Compound, Space group, Case, Functional, Remark, Result, experiment
Sm2Ru3Ge5, "Ibam, no. 72", -, r2SCAN+rVV10, -, volume per atom 18 A^3/atom, "Sm2Ru3Ge5 (P4/mnc): volume 17.42 Å³/atom (298 K, diffraction)"
monoclinic Co2Al9(001)/cubic NbC(100), -, -, r2SCAN+rVV10, -, work of separation W_sep 2.19 J m-2; d_min (film–substrate) 2.14 Å; contact potential difference 0.41 eV, -
Au2In3Sn, "P-4m2, no. 115", -, r2SCAN+SOC, -, D(E) averaged from about 0.2 eV below to about 0.2 eV above EF 0.283 states/eV per atom, -
a-Zr0.58Ta0.3Nb0.12O2.21, -, -, r2SCAN+rVV10, a learned potential made the glass; this method failed its lab check; its conductivities tend to be low, Allen-Feldman thermal conductivity at 300 K 0.889 W m-1 K-1; coefficient of thermal diffusivity at 300 K 0.368 mm²/s, -
GeVO4, I41md, -, r2SCAN+U and HSE06, -, elastic constant C11 520 GPa; elastic constant C12 32.7 GPa; elastic constant C13 188 GPa; elastic constant C33 504 GPa; elastic constant C44 157 GPa; elastic constant C66 73.0 GPa, -
Sc2VAsO8, "I-4, no. 82", -, HSE06, doubtful, hole effective mass (harmonic mean over directions) 2.465 mₑ, -
Fe3NiP2, Pmc21, -, r2SCAN, -, elastic constant C44 97.7 GPa; elastic constant C55 114 GPa; elastic constant C66 91.4 GPa, -
HfPt6Ge6, "P6/mmm, no. 191", -, r2SCAN, -, calculated density 13.62 g/cm^3; avg. NN distance rNN 2.570 Å; lattice parameter along the a axis 5.625 Å; length of lattice vector c 7.939 Å; mean Pt-site bond distance (CN = 10) 2.731 Å, -
Pt9AlSn2, "P4/mmm, no. 123", "Zn_Pt (site 3 of 4), site fraction 1/36", r2SCAN+rVV10, doubtful: it includes the strain energy of another functional's geometry, energy of substitution -0.1 eV, -
C14H19NO3, "P2_1, no. 4", -, r2SCAN+rVV10 shifted to the HSE06 gap, -, refractive index in the long-wavelength limit 1.66; high-frequency dielectric constant 2.75; real refractive index (589 nm) 1.68; optical birefringence (λ → ∞) 0.123; Δn at 589 nm 0.141; Abbe coefficient 36, -
monoclinic Sr2ScSbO6, -, Mg_Sc, r2SCAN with HSE06 band edges, -, (0/-1) defect level above the top of the valence band 0.89 eV; (0/-1) defect level below the bottom of the conduction band 4.82 eV, -
alpha-AgGaO2, R-3m, +1.5% shear strain between [11-20] and [0001], PBEsol, -, lowest Γ-point phonon frequency excluding acoustic modes (imaginary reported as negative) 83.55 cm-1, -